monoclinic As2ReV [P2_1/m] by r2SCAN → net magnetic moment μ 0.00 μB/atom
monoclinic I5La3Te2 [P2_1/m] by r2SCAN → net magnetic moment μ 0.00 μB/atom
Mg3InGaO6 [R3m] by r2SCAN → net magnetic moment μ 0.00 μB/atom
cubic Mn3Si [Fm-3m] by PBE → net magnetic moment μ 0.25 μB/atom
monoclinic Na2NiO4Pd [P2/m] by r2SCAN+U → net magnetic moment μ 0.00 μB/atom
C15 Laves phase CeIr2 by r2SCAN → net magnetic moment μ 0.13 μB/atom
monoclinic BiBrF2 [P2_1/m] by r2SCAN+rVV10 → net magnetic moment μ 0.00 μB/atom
hexagonal ClGdMn [P6_3/mmc] by PBE → net magnetic moment μ 2.29 μB/atom
AgSO4 [I-4] by r2SCAN+rVV10 → net magnetic moment μ 0.00 μB/atom
B2 FeTi, with the lattice vectors of TiRu by WC → net magnetic moment μ 0.00 μB/atom
Sr3Pb2Mn5O15 [R-3m] by r2SCAN+U → net magnetic moment μ 0.00 μB/atom
monoclinic LuO4Ta [P2_1/c] by r2SCAN → net magnetic moment μ 0.00 μB/atom
BiI3 [Pnma] by PBE → net magnetic moment μ 0.00 μB/atom
InGaS3 [Cmc21] by PBE → net magnetic moment μ 0.00 μB/atom
cubic Cl3NiRb [Pm-3m] by r2SCAN+rVV10 → net magnetic moment μ 0.00 μB/atom
hexagonal Ir6La5Ni24Rh2 [P6/mmm] by r2SCAN → net magnetic moment μ 0.46 μB/atom
trigonal Fe9NbO16 [P3m1] by r2SCAN+U → net magnetic moment μ 0.58 μB/atom
trigonal CN2U2 [P-3m1] by r2SCAN → net magnetic moment μ 0.40 μB/atom
TiAuGa [P63/mmc] by r2SCAN+rVV10 → net magnetic moment μ 0.00 μB/atom
orthorhombic AgGe2SbTe4 [Cmmm] by r2SCAN+rVV10 → net magnetic moment μ 0.00 μB/atom
BaCN2 [I4/mcm] by HSE06 → net magnetic moment μ 0.00 μB/atom
orthorhombic B4ReTc [Pmmn] by r2SCAN → net magnetic moment μ 0.00 μB/atom
rhombohedral CuORb [R-3c] by PBE → net magnetic moment μ 0.00 μB/atom
Ti9Sn2B2S6 [P-6m2] by PBE → net magnetic moment μ 0.00 μB/atom
tetragonal Ba4ORb3 [P4/mmm] by r2SCAN+rVV10 → net magnetic moment μ 0.14 μB/atom
rhombohedral BiCd3I3 [R3m] by r2SCAN+rVV10 → net magnetic moment μ 0.00 μB/atom
CeSi [P4/mmm] by r2SCAN → net magnetic moment μ 0.00 μB/atom [measured: CeSi (orthorhombic FeB-type, Pnma): saturation moment per atom 0.875 μB (single crystal)]
orthorhombic Sr(OH)F·2H2O [Cmc2_1] by r2SCAN+rVV10 → net magnetic moment μ 0.00 μB/atom
tetragonal NbP [I4_1md] by r2SCAN → net magnetic moment μ 0.00 μB/atom
orthorhombic NaNb3O8 [Pccm] by r2SCAN → net magnetic moment μ 0.00 μB/atom
tetragonal Fe10H9Si10Zr10 [P-4] by PBEsol → net magnetic moment μ 0.02 μB/atom
trigonal CuO8S2Tl [P-3] by r2SCAN (remark: the magnetic order is undecided) → net magnetic moment μ 0.17 μB/atom